Simulation summary

Cu1 O6 Pd1 Pt2 (Cmmm, no. 65) by DFT-r2SCAN => abs(m_spin) on Cu (SOC) 0.62 μB
zinc blende BP (F-43m, no. 216) by DFT-r2SCAN => slope of ω(P) for the highest-energy phonon 4.8 cm-1/GPa, Gruneisen parameter of the highest phonon mode 1.00, lowest mode Grüneisen parameter γ_i, excluding modes below 50 cm-1 1.0, bulk modulus (K) 169 GPa [observed: bulk modulus 173 GPa (zinc blende, elastic measurements)]
Cl8 Pb1 Sn3 (Pm-3m, no. 221) by r²SCAN+rVV10 => volume 27 Å³/atom
Ti6NiPt (Pm-3), 1 + 1 superlattice by TPSS => theoretical bandgap energy 0.0 eV
Ga3 In1 Ti12 (Pmmm, no. 47) by DFT-r2SCAN => mean Bader effective charge Q_B of Ti 0.59 e, mean Bader effective charge Q_B of In -1.74 e, mean Bader effective charge Q_B of Ga -1.78 e
BaMoO3 (Cm), (001) surface, ending in 3 O over Ba, from the bulk band edges by r²SCAN+U => surface electron affinity χ 2.9 eV
Ca1 Cu2 Si2 Sr1 (P4mm, no. 99) by DFT-HSE06 => wavenumber of the lowest-lying optical phonon at the Brillouin zone centre (negative if imaginary) 80.02 cm^-1
O7 Te1 V2 (P212121, no. 19) by DFT-HSE06 => theoretical minimum direct band gap 4.20 eV, theoretical E_g^SOC 4.10 eV
Ba4 Nb2 O12 W1 (R3m, no. 160) by DFT-r2SCAN => incompressibility 118 GPa
NbVRu2 (P4/mmm), neutral Ru-on-V antisite, 32-atom cell by DFT-r2SCAN => mean outward NN displacement Δr around the defect 0.073 Å, largest atomic shift in the host crystal 0.082 Å
Ca2 O7 U2 (P-1, no. 2) by r²SCAN+U => J_s 0.14 T
As1 H1 (P21/m, no. 11) by rev-vdW-DF2 (remark: doubtful) => nearest-neighbor distance averaged over all atoms 1.538 Å, length of lattice vector a 4.222 Å
Li2 Nb4 O11 (C2/m, no. 12), p-type carriers by HSE06 + spin-orbit coupling (remark: The holes are so heavy that they may hop rather than move in bands, which the calculation assumes) => thermoelectric power at 600 K and a carrier density of 1e+18 cm⁻³ 770 uV/K, thermoelectric power at 600 K and a carrier density of 1e+19 cm⁻³ 572 uV/K, thermoelectric power at 600 K and a carrier density of 1e+20 cm⁻³ 373 uV/K, thermoelectric power at 600 K and a carrier density of 1e+21 cm⁻³ 168 uV/K
Al1 V2 W1 (P4/mmm, no. 123) by DFT-r2SCAN => heat of formation -0.2 eV/atom
Lu2 Mo3 Si4 (Pnma, no. 62) by DFT-r2SCAN => Lu 5d electron count per atom (filled states) 2.4, centre of gravity of the occupied Lu 5d states with respect to the Fermi energy -3.20 eV, Lu 4f electron count per atom (filled states) 14, centre of gravity of the occupied Lu 4f states with respect to the Fermi energy -4.58 eV, Mo 4d electron count per atom (filled states) 5.5, centre of gravity of the occupied Mo 4d states with respect to the Fermi energy -2.65 eV
Au1 In1 Sb1 (P3m1, no. 156), neutral missing In atom (V_In), 27-atom supercell, referenced to the pure elements by mBEEF (remark: doubtful: it includes the strain energy of another functional's geometry) => formation energy E_f 1.2 eV
In4 Lu1 S8 Sc1 (C2/m, no. 12), (010) biaxial strain, ε = -1% by HISS => theoretical bandgap energy 0.0 eV
Ag2 Ba1 Te2 (Pnma, no. 62) by r²SCAN and r²SCAN+rVV10 => largest ω_LO among the polar modes 143 cm^-1
Mo4 Nb1 (R-3m, no. 166), constrained to the VMo4 lattice by DFT-PBEsol => wavenumber of the lowest-lying optical phonon at the Brillouin zone centre (negative if imaginary) 221.7 cm^-1
bixbyite In2O3 (Ia-3), C on O's site next to Mo on In's site by PBE0 (remark: the host may rearrange around C_O–Mo_In(+8); C_O–Mo_In(+8) may not be converged; C_O–Mo_In(+6) has rearranged away from the named sites; C_O–Mo_In(+6) may not be converged; the host may rearrange around C_O–Mo_In(+6); a level of C_O–Mo_In may be missing) => trap level E_t − E_v (8+/6+) 0.87 eV
Hg1 Mg3 O4 (Pmn21, no. 31) by DFT-r2SCAN => specific heat at constant volume at 298 K 0.453 J g⁻¹ K⁻¹
Th6Mn23-type Zr6Fe23 (Fm-3m, no. 225) by DFT-r2SCAN => elastic shear modulus 65.1 GPa, modulus of elasticity in tension 170 GPa, Poisson coefficient 0.31, calculated density 7.50 g/cm³, inverse volume compressibility 147 GPa, universal anisotropy index A^U 0.12
AgMoBrCl6 (P1) by r²SCAN+rVV10 => V_zz at the Br nucleus 19.8 ×10²¹ V/m², asymmetry parameter η of the Br EFG tensor 0.83, size of the Br NMR quadrupolar coupling C_Q 148 MHz, maximum bromine nuclear quadrupole resonance (NQR) frequency 82.1 MHz
Al2 F7 Fr1 (P2/m, no. 10) by DFT-r2SCAN => V_zz at the Fr nucleus -27.4 ×10²¹ V/m², asymmetry parameter η of the Fr EFG tensor 0.25, V_zz at the Al nucleus -1.90 ×10²¹ V/m², asymmetry parameter η of the Al EFG tensor 0.27, size of the Al NMR quadrupolar coupling C_Q 6.73 MHz, maximum aluminum nuclear quadrupole resonance (NQR) frequency 1.99 MHz